First-principles data

- orthorhombic Ru3Sr2BaO9 [Cmmm], (100) plane strained biaxially by -3%: DFT-PBE (remark: doubtful) largest spin moment on one atom 1.241 μB
- cubic WMnSr2O6 [Fm-3m]: DFT (r2SCAN) largest spin moment on one atom 3.700 μB; vs measured: WMnSr2O6 (P21/c): ordered moment 4.54 μB (for Mn, 2.4 K, neutron powder diffraction)
- monoclinic VLi2O2 [C2/m]: DFT-PBE largest spin moment on one atom 2.813 μB
- MnBi2Te4, sheet: DFT (LDA) largest spin moment on one atom 4.011 μB
- tetragonal VCeO4 [I41/amd], (100) plane strained biaxially by -1.6%: DFT-PBE largest spin moment on one atom 0.746 μB, energy relative to the unstrained cell 7.214 meV/atom, mean in-plane stress, positive in tension -4.797 GPa
- cubic BiNiSc [F-43m], in the YNiBi lattice: DFT-PBEsol largest spin moment on one atom 0.000 μB
- tetragonal Al6HgCuGd2 [P4mm]: PBE+U largest spin moment on one atom 6.940 μB
- tetragonal TmNaO2 [I41/amd], (001) plane strained biaxially by -1.5%: DFT-PBE largest spin moment on one atom 1.824 μB, energy relative to the unstrained cell 4.737 meV/atom, mean in-plane stress, positive in tension -3.679 GPa
- monoclinic Mo2F5 [C2/c]: DFT (r2SCAN) (remark: not the ground state) largest spin moment on one atom 2.120 μB
- cubic Co7BiO12 [Im-3]: PBE+U largest spin moment on one atom 1.950 μB
- CdCl2-type NiCl2, biaxially strained by -4.5% in the (0001) plane: PBE+D3(BJ) largest spin moment on one atom 1.424 μB; vs measured: unstrained NiCl2 (R-3m): ordered moment 2.11 μB (for Ni)
- cubic ordered Mg0.75Zn0.25Te [P-43m], Cl dopant on a Te site (Cl_Te), 1/16 substitution: PBE0 largest spin moment on one atom 0.078 μB
- monoclinic ordered Si1.5Ge1.5N4 [Pm], Bi dopant on a Ge site (Bi_Ge) (site 1 of 3), 1/6 substitution: DFT (r2SCAN) largest spin moment on one atom 0.205 μB
- VBr3 [R-3]: rev-vdW-DF2 largest spin moment on one atom 1.914 μB
- monoclinic GaEuO3 [C2/m], uniaxial [100] strain of -0.8%: hybrid DFT (HSE06) largest spin moment on one atom 5.892 μB
- cubic Co5O8 [F-43m]: DFT (LDA) largest spin moment on one atom 2.463 μB
- monoclinic CuNa2F4(010) surface [P21/c], t_film = 4.6 Å: PBE+D4 largest spin moment on one atom 0.763 μB
- monoclinic CrCuO2 [C2/m], 5 GPa: RPBE largest spin moment on one atom 2.640 μB; vs measured: CrCuO2 (R-3m): ordered moment 2.8 μB (for Cr, give or take 0.2, the largest moment of an elliptical helix, at 5 K, by neutron diffraction, on a single crystal)
- double perovskite MoNiBa2O6: WC largest spin moment on one atom 1.585 μB; vs measured: ordered moment 2.04 μB (for Ni, by neutron diffraction, on a powder)
- cubic Al2CoO4 [Fd-3m]: AM05 largest spin moment on one atom 2.293 μB; vs measured: ordered moment 2.4 μB (spinel, powder, for Co, 1.6 K, zero-field 59Co NMR with measured hyperfine coupling)
- orthorhombic Mn2SrP2O10 [Fddd]: PBE+U largest spin moment on one atom 3.720 μB
- orthorhombic Cr2SiO4 [Fddd], uniaxial [001] strain of -3%: DFT-PBE largest spin moment on one atom 2.563 μB, energy relative to the unstrained cell 6.723 meV/atom, uniaxial stress, positive in tension -5.855 GPa
- rhombohedral NiClI [R3m], 2D sheet, 1L: MS2 largest spin moment on one atom 1.523 μB
- PbFeCr4O8 [I-4m2]: DFT (r2SCAN) largest spin moment on one atom 3.620 μB